Computed values

compound  space group  system  functional  cell volume per atom [Å3/atom]  measured
hexagonal Ti3NbAl3  P6_3/m  -  r2SCAN  16.3  -
monoclinic C14H8Br2S2  C2/c  -  r2SCAN+rVV10  11.9  -
monoclinic Cs2InAcBr6  P2_1/c  -  r2SCAN+rVV10  41.7  -
rhombohedral InGaZnO4 (IGZO)  R3m  uniaxial strain ε = -0.75% along [1-100]  PBEsol  11.6  -
Mg3ZnTe4  P-43m  +1.5% biaxial strain in the (111) plane  MS1  33.4  -
SrCaAg2Bi2  P-3m1  -  r2SCAN+rVV10  27.9  -
Ca4SeSF4  Cmmm  -  PBE0  17.1  -
monoclinic Pd4CuBi  C2/m  -  r2SCAN  16.0  -
Sb5Se5S2  C2/m  -  r2SCAN+rVV10  27.0  -
cubic Sc3SbTe3  Pm-3m  -  r2SCAN  28.4  -
BaSrLa2Pt8  Immm  -  PET-MAD-S 1.6 (machine-learned potential)  24.1  -
Ba3Sc2HfO9  P-3m1  -  r2SCAN  14.6  -
Ruddlesden-Popper Ba2ZrO4  -  uniaxial strain ε = -1% along [100]  PET-MAD-S 1.6 (machine-learned potential)  16.8  unstrained Ba2ZrO4 (I4/mmm): volume = 17.16 Å³/atom (diffraction)
monoclinic SrY5  Cm  -  r2SCAN  35.9  -
hexagonal Ca3Si4  P6_3/m  -  r2SCAN  22.3  -
monoclinic Ca2RuN2  C2/m  -  r2SCAN  15.8  -